Q: What does DFT (r2SCAN) give for BaPdIn₅ in P4/mmm?
A: The plasma frequency is 5.30 eV, the rms Fermi velocity is 9.02 ×10⁵ m/s, the resistivity times mean free path is 16.4 ×10⁻¹⁶ Ω m², the lowest plasma frequency is 4.75 eV, the highest plasma frequency is 5.56 eV and the resistivity times mean free path along best axis is 14.9 ×10⁻¹⁶ Ω m².

Q: What does DFT (r2SCAN) give for Nb6MoPt in I4/mmm?
A: The states at Fermi level with spin-orbit coupling is 0.77 per eV per atom.

Q: What does r²SCAN+D3(BJ)-ATM give for C4H6N4O3S2 in P-1 (at 2 GPa) (remark: doubtful: the cell isn't fully relaxed)?
A: The volume is 9.6 Å³ per atom.
In experiments on C4H6N4O3S2 (P-1) at ambient pressure, the volume is 10.81 Å³/atom (100 K, diffraction).

Task: estimate the DFT (r2SCAN) result for AgH₄F₅ in I4₁/a.
Answer: formation energy -1.57 eV per atom

Q: What does DFT (r2SCAN) give for Ca2Co12P7 in P-6?
A: The magnetisation is 0.35 T and the spin polarisation at Fermi level is 45 %.

Task: estimate the r²SCAN+rVV10 result for the neutral point defect Vac_Te in AlGeTe in R3̄m.
Answer: change of the net moment by a vacancy 0.00 μB

Task: estimate the DFT (r2SCAN) result for Mn2Pt8P in P4/mmm.
Answer: interband ε2 (3 eV) 16 and interband ε2 (5 eV) 6.7

Task: estimate the DFT-PBEsol result for cuprous chloride in F4̄3m (same cell size and shape as CuBr).
Answer: calculated smallest direct gap 0.254 eV
When unstrained CuCl (sphalerite, F-43m) is measured, the band gap is 3.4 eV (4.2 K, direct).

Q: What does hybrid DFT (HSE06) give for the point defect Re_Si in tribarium silicate in I4/mcm (1/4 substitution) (remark: doubtful: it includes the strain energy of another functional's geometry)?
A: The substitution energy is 7.18 eV.

Task: estimate the DFT (r2SCAN) result for Y5As4P in I4/m.
Answer: interband ε2 (3 eV) 9.4 and interband ε2 (5 eV) 9.2

Task: estimate the DFT (r2SCAN) result for YCuS₂ in P4̄2₁m.
Answer: electron mass (in the ab plane) 0.65 m_e and electron mass (along c) 0.31 m_e

Q: What does r²SCAN+U give for NiW₂O₆ in Fm3̄m?
A: The calculated band gap is 0.00 eV.